Calculated properties

wurtzite CdSe [P6_3mc], (0001) biaxial strain, ε = -1% by PBEsol → strain along the (0001) plane normal 0.922 %
In2AsBi [P4mm], 2D form, thickness of 3 layers by rev-vdW-DF2 → cleavage energy Ecl 0.69 J/m²
TaVH4 [I4_1/amd] by r2SCAN → magnetization M 0.00 μB/atom
LiGaO2 [I4_1/amd], using the LiInO2 cell parameters by PBEsol → calculated lowest direct band-gap energy E_dir 2.167 eV; vs experiment: unstrained LiGaO2 (Pna21): band gap = 5.6 eV (powder, optical band gap)
Li2PrMg3Bi4 [P-3m1] by r2SCAN (remark: 4f moments left out) → magnetization M 0.00 μB/atom
zinc-doped GaSe with a dopant concentration of 10^18.7 cm⁻³, annealed at 600 °C after growth at 900 °C, an anion share of 1 and a hydrogen partial pressure of 10^0 bar by HSE06 defect energies in mass action → log₁₀ of the valence-band hole concentration in cm⁻³ 16.79, log10 of the compensating charge density in cm⁻³ 16.23, dopant supersaturation 0.343 eV
ordered Sc0.5Al0.5N [P-4m2], using the GaAlN2 cell parameters by GW (G0W0@PBE) → calculated electronic band gap 3.05 eV
CaSiF6 [Fm-3m] by PET-MAD-S 1.6 (machine-learned potential) (remark: without LO-TO splitting) → ω_max(Γ) 712 cm^-1
CdTi(BO3)2 [P6_3/m] by r2SCAN → calculated density 4.50 g/cm^3, cohesion energy 6.08 eV per atom
TiMnAs [P4/nmm], double counting: fixed, kelvin: 600 by PBEsol+DMFT at 600 K with a fixed double counting, paramagnetic → gap in the paramagnetic DMFT spectral function 0.0 eV, largest persistent on-site moment along one axis in the paramagnetic DMFT solution 2.0 μ_B, max. local √⟨m_z²⟩ (DMFT) 2.65 μ_B
InSn2Br5 [I4/mcm] by optB86b-vdW → heat of formation -0.79 eV per atom
cubic BAs [F-43m] by GW (G0W0@LDA) → calculated electronic band gap 1.86 eV; vs experiment: band gap = 1.82 eV (zincblende)
CaEuP2 [P-62m] by r²SCAN+rVV10 → calculated density 4.26 g/cm^3, E_hull (compound itself excluded from the hull) 27 meV/atom, cohesion energy 4.22 eV per atom, DOS(EF) 0.31 per eV per atom
galena (PbS) [Fm-3m] by LDA → bulk modulus 65 GPa; vs experiment: bulk modulus = 51 GPa (alpha, rock salt (B1), angle-dispersive powder XRD in DAC)
InGaAlAs3(010) [Imm2], 6.2 Å thick film by PBE → surface energy γ 0.60 J/m²
Hf3W2ReGe3 [Amm2] by r2SCAN → V/N 16.8 Å³/atom
B2O3 [P32] by r²SCAN+rVV10 → magnetization M 0.00 μB/atom
AgAl2Cl7 [Cc] by r²SCAN+rVV10 → calculated density 2.60 g/cm^3, E_hull (compound itself excluded from the hull) 29 meV/atom, cohesion energy 3.57 eV per atom
AlTi [P63/mmc] by r2SCAN → bulk resistivity at room temperature 34.9 μΩ-cm; vs experiment: AlTi (phase not stated): resistivity = 48.5 μΩ cm (fused sample)
Tl2SeBr4 [I4/mmm] by HSE06, on r²SCAN+rVV10's cells → HSE06 Eg(ε∥ = +1%) − Eg(ε∥ = 0) 48 meV
VB3O7 [P1] by r2SCAN → magnetization M 0.00 μB/atom
CuCrO(AsO4) [C2/c] by r2SCAN → calculated density 4.83 g/cm^3, E_hull (compound itself excluded from the hull) 32 meV/atom, cohesion energy 4.56 eV per atom
CaZn2P2 [P-3m1] by PBEsol (remark: without LO-TO splitting) → ω_max(Γ) 299 cm^-1
InCl [Cmcm] by r2SCAN → magnetization M 0.00 μB/atom